Calculated properties

crystal, space group, method, result, experimental value
MgRuS2 (01-12) surface, P-3m1, DFT-r2SCAN, surface energy γ 0.97 J/m^2, -
C4CoSc3, Immm, DFT-r2SCAN, atomic volume 11.0 Å³ per atom, "volume = 11.11 Å³/atom (293 K, diffraction)"
MgSiN2(010)/Ta3N5(110), -, r2SCAN+rVV10, ideal work of separation 2.00 J/m^2; d_min (film–substrate) 1.73 Å; interfacial dipole shift -0.183 eV, -
CaCu2Ni2Si, Cmmm, DFT-r2SCAN, heat of formation -0.33 eV per atom, -